Ce2Sc2Si2C in I4/mmm | r2SCAN | resistivity times mean free path along worst axis: 130 ×10⁻¹⁶ Ω m² | spin polarisation of current: 15 %
Mg2IrH5 in I4mm | r2SCAN | mean electron mass: 0.53 m_e
SrHf2F11 in Ibam | r2SCAN | magnetisation: 0.052 T | spin polarisation at Fermi level: -100 %
Sr2Ca6P in Fm-3m | r2SCAN | volume: 41.9 Å³/atom
ZnGaPO in P21 | r²SCAN+rVV10 | net moment: 0.00 μB/atom
MgGa2GeN4 in I-42m, O_{N} | HSE06 | transition level above valence band (+1/0): 3.39 eV | transition level below conduction band (+1/0): 0.03 eV
C24H22CuN4O10S2 in P-1 | r²SCAN+rVV10 | nearest neighbours (H–O): 0.97 Å | nearest neighbours (N–H): 1.03 Å | nearest neighbours (H–C): 1.08 Å | nearest neighbours (C–O): 1.25 Å | nearest neighbours (N–C): 1.33 Å | nearest neighbours (C–C): 1.38 Å
YTe2 in P4/nmm | r²SCAN+rVV10 | colour CIELAB (L*): 59 | colour CIELAB (a*): 7 | colour CIELAB (b*): -13 | colour CIELAB (C*): 15
ordered Sn0.25Ge0.75C2 in P3m1 | GFN1-xTB (tight binding) | lowest optical phonon at the zone centre (negative if imaginary): 58.44 cm⁻¹
Tl2CdUBr8 in P2/m | r²SCAN+U | net moment: 0.17 μB/atom
NbRhGe in Pnma, p-type carriers | HSE06 with spin–orbit coupling | Seebeck coefficient at 900 K (doping 1e+18 per cm³): 15 μV/K | Seebeck coefficient at 900 K (doping 1e+19 per cm³): 15 μV/K | Seebeck coefficient at 900 K (doping 1e+20 per cm³): 17 μV/K | Seebeck coefficient at 900 K (doping 1e+21 per cm³): 34 μV/K
Co(C10H8N2)(C2O4) in C2 | HSE06 | computed layer band gap: 2.52 eV
V4Al5 in I4/mmm, Mn_{V}, 1 in 12 | BEEF-vdW (remark: doubtful: it includes the strain energy of another functional's geometry) | substitution energy: 0.49 eV
Cs2MnSe2 in Ibam | r²SCAN+rVV10 | net moment: 0.00 μB/atom
Ta3W in P4/mmm | r2SCAN | volume: 17.4 Å³/atom
HfGe in P63/mmc | optB88-vdW | computed band gap: 0.00 eV; vs observed: HfGe (Pnma): band gap = 0 eV (metallic, no gap)